Calculated properties

* stannite Cu2HgSnS4, temp. 300 K: r²SCAN lattice thermal conductivity along the a axis 2.0 W m-1 K-1, phonon thermal conductivity along b 2.0 W m-1 K-1, κ_lat (c axis) 1.4 W m-1 K-1
* MgZn2O3 (space group Imm2), at 300 K: r²SCAN lattice thermal conductivity 34 W m-1 K-1, lattice thermal conductivity κl in the absence of isotopic disorder 36 W m-1 K-1, κL at 100 nm grain size 16 W m-1 K-1, lattice thermal diffusivity 12 mm²/s, isochoric heat capacity per unit volume 2.72 MJ/(m³ K), heat-capacity-weighted mean anharmonic linewidth relative to frequency (%) 0.97
* FeSi-type osmium monosilicide (space group P213), temp. 600 K: r²SCAN lattice thermal conductivity 7.9 W m-1 K-1, lattice thermal conductivity κl in the absence of isotopic disorder 8.0 W m-1 K-1, κL at 100 nm grain size 5.9 W m-1 K-1, lattice thermal diffusivity 2.7 mm²/s, isochoric heat capacity per unit volume 2.96 MJ/(m³ K), heat-capacity-weighted mean anharmonic linewidth relative to frequency (%) 1.1
* calcium magnesium titanium oxide (CaMg2Ti2O7) (space group Cmc21), temp. 300 K: r²SCAN lattice thermal conductivity along the a axis 3.9 W m-1 K-1, phonon thermal conductivity along b 4.3 W m-1 K-1, κ_lat (c axis) 4.0 W m-1 K-1
* α-ruthenium tetraphosphide, temp. 300 K: r²SCAN lattice thermal conductivity along the a axis 21 W m-1 K-1, phonon thermal conductivity along b 19 W m-1 K-1, κ_lat (c axis) 24 W m-1 K-1
* ilmenite cadmium titanate (space group R-3), temp. 300 K: r²SCAN lattice thermal conductivity 6.1 W m-1 K-1, lattice thermal conductivity κl in the absence of isotopic disorder 6.2 W m-1 K-1, κL at 100 nm grain size 3.8 W m-1 K-1, lattice thermal diffusivity 2.2 mm²/s, isochoric heat capacity per unit volume 2.74 MJ/(m³ K), heat-capacity-weighted mean anharmonic linewidth relative to frequency (%) 2.9
* Cu2ZnHfS4 (space group I-42m), at 300 K: r²SCAN lattice thermal conductivity 3.8 W m-1 K-1, lattice thermal conductivity κl in the absence of isotopic disorder 3.8 W m-1 K-1, κL at 100 nm grain size 2.3 W m-1 K-1, lattice thermal diffusivity 2.0 mm²/s, isochoric heat capacity per unit volume 1.91 MJ/(m³ K), heat-capacity-weighted mean anharmonic linewidth relative to frequency (%) 1.9
* silver iron aluminum oxide (Ag2FeAlO4) (space group P-3m1), temp. 300 K: r2SCAN+U lattice thermal conductivity 26 W m-1 K-1, lattice thermal conductivity κl in the absence of isotopic disorder 26 W m-1 K-1, κL at 100 nm grain size 16 W m-1 K-1, lattice thermal diffusivity 9.4 mm²/s, isochoric heat capacity per unit volume 2.74 MJ/(m³ K), heat-capacity-weighted mean anharmonic linewidth relative to frequency (%) 1.2
* tellurium trioxide (space group P6322), temp. 600 K: r²SCAN lattice thermal conductivity along the a axis 14 W m-1 K-1, phonon thermal conductivity along b 14 W m-1 K-1, κ_lat (c axis) 30 W m-1 K-1
* copper diphosphide (space group P21/c), temp. 300 K: r²SCAN lattice thermal conductivity along the a axis 3.1 W m-1 K-1, phonon thermal conductivity along b 2.8 W m-1 K-1, κ_lat (c axis) 3.0 W m-1 K-1 [experimental value: thermal conductivity = 4.66 W/(m K) (single crystal, in the basal plane, 300 K, less the electrons' part, steady-state comparative method), thermal conductivity = 3.57 W/(m K) (single crystal, along a, 300 K, less the electrons' part, steady-state comparative method)]
* strontium zinc oxide (SrZn2O3) (space group Immm), temp. 300 K: r²SCAN lattice thermal conductivity 4.5 W m-1 K-1, lattice thermal conductivity κl in the absence of isotopic disorder 4.6 W m-1 K-1, κL at 100 nm grain size 3.4 W m-1 K-1, lattice thermal diffusivity 1.6 mm²/s, isochoric heat capacity per unit volume 2.87 MJ/(m³ K), heat-capacity-weighted mean anharmonic linewidth relative to frequency (%) 5.0
* barium manganese aluminum fluoride (BaMnAlF7) (space group C2/c), temp. 300 K: r2SCAN+U lattice thermal conductivity 1.0 W m-1 K-1, lattice thermal conductivity κl in the absence of isotopic disorder 1.0 W m-1 K-1, κL at 100 nm grain size 0.94 W m-1 K-1, lattice thermal diffusivity 0.38 mm²/s, isochoric heat capacity per unit volume 2.67 MJ/(m³ K), heat-capacity-weighted mean anharmonic linewidth relative to frequency (%) 6.5
* CrVO4-type titanium(III) phosphate (space group Cmcm), temp. 600 K: r2SCAN+U lattice thermal conductivity 8.3 W m-1 K-1, lattice thermal conductivity κl in the absence of isotopic disorder 8.4 W m-1 K-1, κL at 100 nm grain size 6.4 W m-1 K-1, lattice thermal diffusivity 2.6 mm²/s, isochoric heat capacity per unit volume 3.17 MJ/(m³ K), heat-capacity-weighted mean anharmonic linewidth relative to frequency (%) 2.4
* lithium silver plutonium oxide (Li2Ag3PuO6) (space group C2/m), temp. 300 K: r²SCAN lattice thermal conductivity along the a axis 2.8 W m-1 K-1, phonon thermal conductivity along b 2.6 W m-1 K-1, κ_lat (c axis) 11 W m-1 K-1
* La4Co3MnO12 (space group P-1), at 600 K: r2SCAN+U lattice thermal conductivity along the a axis 2.5 W m-1 K-1, phonon thermal conductivity along b 2.3 W m-1 K-1, κ_lat (c axis) 2.0 W m-1 K-1
* MnGa2SeS3 (space group P1), temp. 600 K: r²SCAN lattice thermal conductivity 4.2 W m-1 K-1, lattice thermal conductivity κl in the absence of isotopic disorder 4.2 W m-1 K-1, κL at 100 nm grain size 2.6 W m-1 K-1, lattice thermal diffusivity 2.4 mm²/s, isochoric heat capacity per unit volume 1.78 MJ/(m³ K), heat-capacity-weighted mean anharmonic linewidth relative to frequency (%) 2.5
* silver ditungstate (space group P-1), temp. 300 K: r²SCAN lattice thermal conductivity 1.2 W m-1 K-1, lattice thermal conductivity κl in the absence of isotopic disorder 1.2 W m-1 K-1, κL at 100 nm grain size 1.1 W m-1 K-1, lattice thermal diffusivity 0.50 mm²/s, isochoric heat capacity per unit volume 2.35 MJ/(m³ K), heat-capacity-weighted mean anharmonic linewidth relative to frequency (%) 4.7
* Ag3Cu3P2S8 (space group P1), temp. 300 K: r²SCAN lattice thermal conductivity along the a axis 0.61 W m-1 K-1, phonon thermal conductivity along b 0.55 W m-1 K-1, κ_lat (c axis) 0.64 W m-1 K-1
* Li4Sr3Si2N6 (space group C2/m), temp. 300 K: r²SCAN lattice thermal conductivity along the a axis 3.2 W m-1 K-1, phonon thermal conductivity along b 2.9 W m-1 K-1, κ_lat (c axis) 3.1 W m-1 K-1
* TiP2S8 (space group P-4n2), at 300 K: r2SCAN+rVV10 lattice thermal conductivity 1.4 W m-1 K-1, lattice thermal conductivity κl in the absence of isotopic disorder 1.5 W m-1 K-1, κL at 100 nm grain size 1.1 W m-1 K-1, lattice thermal diffusivity 0.99 mm²/s, isochoric heat capacity per unit volume 1.45 MJ/(m³ K), heat-capacity-weighted mean anharmonic linewidth relative to frequency (%) 2.3
* magnesium mercury sulfide (Mg2HgS3) (space group Fdd2), temp. 300 K: r²SCAN lattice thermal conductivity along the a axis 1.7 W m-1 K-1, phonon thermal conductivity along b 1.9 W m-1 K-1, κ_lat (c axis) 1.8 W m-1 K-1
* BaRhRuO6 (space group P312), at 600 K: r²SCAN lattice thermal conductivity along the a axis 3.5 W m-1 K-1, phonon thermal conductivity along b 3.5 W m-1 K-1, κ_lat (c axis) 1.4 W m-1 K-1
* BiAlTeO6 (space group P-31c), at 600 K: r²SCAN lattice thermal conductivity 3.4 W m-1 K-1, lattice thermal conductivity κl in the absence of isotopic disorder 3.4 W m-1 K-1, κL at 100 nm grain size 2.8 W m-1 K-1, lattice thermal diffusivity 1.1 mm²/s, isochoric heat capacity per unit volume 3.04 MJ/(m³ K), heat-capacity-weighted mean anharmonic linewidth relative to frequency (%) 2.7
* Zr2N2Se (space group P63/mmc), at 600 K: r²SCAN lattice thermal conductivity along the a axis 10 W m-1 K-1, phonon thermal conductivity along b 10 W m-1 K-1, κ_lat (c axis) 6.0 W m-1 K-1